Computed values

When CeMnNiGe₂ (I-4m2) is calculated with MS-PBEl (remark: doubtful: the average over energy may be far from the value at the Fermi level itself, and can even change the other way), the density of states within about 0.2 eV of the Fermi level is 1.232 states/eV per atom and the spin polarisation near the Fermi level is 55.66 %.

When Zr₄Ag₄Si₃Ge₅ (I4mm) is calculated with r²SCAN, the energy of formation is -0.4 eV/atom.

When KSc2NbO6 (R3) (on the lattice of KLu2NbO6) is calculated with HSE06, the computed band gap is 5.0 eV.

When V₆MnRh (Amm2) is calculated with r²SCAN, the resistivity times mean free path along worst axis is 16.0 ×10⁻¹⁶ Ω m² and the spin polarisation of current is -8 %.

When KCdCrF₆ (P-31c) is calculated with r2SCAN+U, the nearest neighbours (Cr–F) is 1.92 Å, the nearest neighbours (Cd–F) is 2.24 Å and the nearest neighbours (K–F) is 2.66 Å.

When V_Ge in ordered GeSe₀.₈₇₅S₀.₁₂₅ (P-1) (site 2i at 0.33 0.73 0.63) is calculated with r2SCAN+rVV10 with HSE06 band edges, the transition level above valence band (0/-1) is 0.04 eV, the transition level below conduction band (0/-1) is 1.37 eV, the transition level above valence band (-1/-2) is 0.18 eV and the transition level below conduction band (-1/-2) is 1.23 eV.

We ran r²SCAN on α-LiSiON and found that its rms displacement at 298 K (Li, a) is 0.103 Å, its rms displacement at 298 K (Li, b) is 0.100 Å, its rms displacement at 298 K (Li, c) is 0.113 Å, its rms displacement at 298 K (Si, a) is 0.055 Å, its rms displacement at 298 K (Si, b) is 0.060 Å and its rms displacement at 298 K (Si, c) is 0.054 Å.

When Ge₂OBr₂ (C2/m) is calculated with r2SCAN+rVV10, the energy above hull is 112 meV/atom, the cohesive energy is 3.58 eV/atom and the density is 3.88 g/cm³.

We ran r²SCAN on MgHf₄Pd₁₅ (P4/mmm) and found that its permittivity at 633 nm (ε1) is 27 and its permittivity at 633 nm (ε2) is 31.

We ran r2SCAN+rVV10 on RbCaYCl₆ (P-31c) and found that its hole mass (in the ab plane) is 13 m_e and its hole mass (along c) is 4.3 m_e.

When KPdPu₂Se₄ (Cmcm) is calculated with r2SCAN+rVV10, the band centre from the Fermi level (filled shells, Pu 5f) is -0.99 eV, the electrons per atom (filled shells, Se 4p) is 4.5 and the band centre from the Fermi level (filled shells, Se 4p) is -2.96 eV.

We ran r²SCAN on hexagonal elpasolite Cs₂NaAlF₆ and found that its volume is 16 Å³/atom. Experiment gives Cs2NaAlF6 (R-3m) a volume of 16.42 Å³/atom (diffraction).

When Hg₂AsF₆ (C2/m) is calculated with r2SCAN+rVV10, the bulk modulus is 26 GPa.

We ran r2SCAN+rVV10 on Ba2SiAsP (Pmmn) and found that its plasma frequency is 2.90 eV, its rms Fermi velocity is 6.63 ×10⁵ m/s, its resistivity times mean free path is 42.5 ×10⁻¹⁶ Ω m², its lowest plasma frequency is 0.65 eV, its highest plasma frequency is 4.63 eV and its resistivity times mean free path along best axis is 18.1 ×10⁻¹⁶ Ω m².

When SrPdAs (P63/mmc) is calculated with r²SCAN, the unscreened plasma energy of free electrons is 4.65 eV, the least unscreened plasma energy over polarisations is 1.09 eV, the lowest plasmon is 1.72 eV, the width of clear window above plasmon is 0.00 eV, the sunlight absorbed by an opaque piece is 49 % and the daylight through a 10 nm film is 46 %.

We ran r²SCAN on Ca₃MoO₆ (P2₁/c) (at 300 K) and found that its median free path (heat carriers) is 9.9 nm, its median speed (heat carriers) is 3.3 km/s and its median lifetime (heat carriers) is 3.0 ps.